Calculated properties

Ni4RhPt7 [P-1] by DFT-r2SCAN => calculated energy band gap 0.00 eV
K5NaF6 [No. 12] by DFT-HSE06 => calculated energy band gap 8.22 eV
La4SiAs2S [No. 10] by DFT-HSE06 => calculated energy band gap 0.00 eV
Sr3PbH2 [No. 63] by r2SCAN+rVV10 => calculated energy band gap 0.38 eV
Ta2TiMo9 [Immm] by DFT-r2SCAN => calculated energy band gap 0.00 eV
silver trifluoride (AgF3) [No. 154] by DFT-HSE06 => calculated energy band gap 1.94 eV
Pt4AlGe3 [No. 6] by DFT-HSE06 => calculated energy band gap 0.00 eV
Mg5In5Ga2 [No. 12] by DFT-r2SCAN => calculated energy band gap 0.00 eV
PbLuCuSe3 [No. 63] by DFT-r2SCAN => calculated energy band gap 1.30 eV
NaBi3S5 [No. 15] by DD-RSH-CAM with spin-orbit coupling => calculated energy band gap 1.33 eV
scandium niobate (ScNbO4) [No. 15] by DFT-HSE06 => calculated energy band gap 4.99 eV; vs experiment: ScNbO4 (P2/c): optical gap 4.8 eV (from a fit with excitons, not a Tauc plot, at room temperature, by diffuse reflectance, on a powder)
potassium dihydrogen phosphate (KH2PO4) [No. 122] by DFT-HSE06 => calculated energy band gap 7.59 eV; vs experiment: band gap 7.6 eV (tetragonal paraelectric)
CsBaP3 [No. 12] by DFT-HSE06 => calculated energy band gap 1.29 eV
Ca8PtSn2 [No. 12] by DFT-r2SCAN => calculated energy band gap 0.00 eV
KCdGeBr5 [C2/c] by DFT-HSE06 => calculated energy band gap 2.97 eV
TlMgVCl6 [No. 15] by DFT-HSE06 => calculated energy band gap 2.63 eV
LaAlTe2 [No. 6] by r2SCAN+D3(BJ) => calculated energy band gap 0.54 eV
ordered Al0.25In0.75Te2 [No. 12], in the AlIn3Se8 lattice by r2SCAN+D3(BJ) => calculated energy band gap 0.00 eV
BaSiO3 [R-3m] by DFT-r2SCAN => calculated energy band gap 4.32 eV
C10H24Br6Ga2P2 [No. 2] by DFT-HSE06 => calculated energy band gap 5.36 eV
CsHg2TlTe3Se [No. 1] by vdW-DF2 => calculated energy band gap 1.16 eV
CsPbO6I [No. 149], at 20 GPa by revPBE0 => calculated energy band gap 3.35 eV
BaSnO2 [No. 59] by DFT-r2SCAN => calculated energy band gap 1.59 eV
Fe7Ga4Al20 [No. 200] by DFT-r2SCAN => calculated energy band gap 0.34 eV